When unstrained PbS0.5Se0.5 (alloy, Fm-3m) is measured, the band gap is 0.33 eV (300 K). When Pb2SeS (P4/mmm) (+4.5% shear strain between [001] and [110]) is calculated with GGA-PBEsol, the calculated electronic band gap is 0.0 eV.